Simulation summary

rutile O2Ti, vacancy on the oxygen sublattice
functional: r²SCAN with HSE06 band edges
remark: further charges may be stable
zero phonon line (hole capture at charge +1): 3.16 eV
relaxation energy (hole capture at charge +1): 0.65 eV
mean phonon energy (hole capture at charge +1): 81 meV
lower bound on the Huang Rhys factor (hole capture at charge +1): 8.0
classical barrier to nonradiative capture (hole capture at charge +1): 2.44 eV
emission peak if radiative (hole capture at charge +1): 2.52 eV

Bi2Li3Pr [P-3m1]
functional: hybrid DFT (HSE06)
undoped conductivity over relaxation time (300 K): 3.1 ×10¹⁸ per Ω m s
undoped conductivity over relaxation time (600 K): 6.3 ×10¹⁸ per Ω m s
undoped conductivity over relaxation time (900 K): 11 ×10¹⁸ per Ω m s

Cu2IrNi [P4mm]
functional: DFT (r2SCAN)
mean Bader basin volume (Ni): 10.4 Å³
mean Bader basin volume (Ir): 15.7 Å³
mean Bader basin volume (Cu): 11.1 Å³

Co2Si [Fm-3m]
functional: DFT (r2SCAN)
density of states within about 0.2 eV of the Fermi level: 1.255 states/eV per atom
mean Fermi velocity: 3.094 10⁵ m/s
spin polarisation near the Fermi level: -58.08 %
shear modulus (Hill average): 45.88 GPa
Young's modulus (Hill average): 126.8 GPa
largest spin moment on one atom: 0.491 μB
lab value: Co2Si (Pnma): Young's modulus = 150 GPa

PbO [Fmm2]
functional: r²SCAN+rVV10
volume: 21.2 Å³/atom
lab value: PbO (P4/nmm): volume = 19.63 Å³/atom (78 K, diffraction)

S3SnZr [Pnma]
functional: optB88-vdW
energy of formation: -1.25 eV/atom

BaFeH2O11P3 [P1]
functional: r²SCAN+U
computed least direct gap: 2.82 eV

Au4Ca2Zn5 [Fmmm]
functional: DFT (r2SCAN)
bulk modulus: 84 GPa

Ba2Cu2O11Tb2Ti2 [P4/mmm]
functional: hybrid DFT (HSE06)
remark: 4f moments left out
sizes of the largest moments within atomic spheres (Cu): 0.68 μB

BiPd7Sb2 [I4/mmm]
functional: DFT (r2SCAN)
absorption of a small sphere in water (400 to 700 nm): 21 μm²/μm³
absorption of a small sphere in water (700 to 1350 nm): 5.2 μm²/μm³

ordered In1.5Ga0.5O3 [Cmc21], conduction electrons
functional: r²SCAN + SOC
Seebeck coefficient at 600 K (doping 1e+18 per cm³): -376 μV/K
Seebeck coefficient at 600 K (doping 1e+19 per cm³): -189 μV/K
Seebeck coefficient at 600 K (doping 1e+20 per cm³): -59 μV/K

AgPdSn [P4/nmm]
functional: DFT (r2SCAN)
interband ε2 (0.5 eV): 60
interband ε2 (0.75 eV): 20
interband ε2 (1 eV): 19
interband ε2 (1.25 eV): 22
interband ε2 (1.5 eV): 18
interband ε2 (2 eV): 10